the Hg0.0625Zn0.0625Mg0.875Te–CdTe heterointerface, coherently strained to (001)-oriented CdTe was studied in HSE06+SOC, where its conduction band lineup (CdTe measured from Hg0.0625Zn0.0625Mg0.875Te) equals -0.740 eV, its valence band lineup (Hg0.0625Zn0.0625Mg0.875Te measured from CdTe) equals -0.502 eV, its calculated E_g(Hg0.0625Zn0.0625Mg0.875Te) equals 2.508 eV and its calculated E_g(CdTe) equals 1.266 eV.
Within r2SCAN, TiFeSi [Pnma] is found to have a cell volume per atom of 13.4 Å^3/atom. Experiment gives TiFeSi (Ima2) a volume of 13.23 Å³/atom (diffraction).
The (10-14) surface of CsNdTe2 [R-3m] was studied in the study of adsorption in HSE06+D4 (starting from r²SCAN+rVV10's structures), where its ΔE_ads(CO) at the HSE06-D4 level equals -0.54 eV.
Within r²SCAN shifted to the HSE06 gap, RbOH·H2O [P21/c] is found to have a RI at 589 nm (along b) of 1.51, a RI (589 nm, ⊥ bc plane) of 1.51 and a refractive index n_c at 589 nm of 1.54.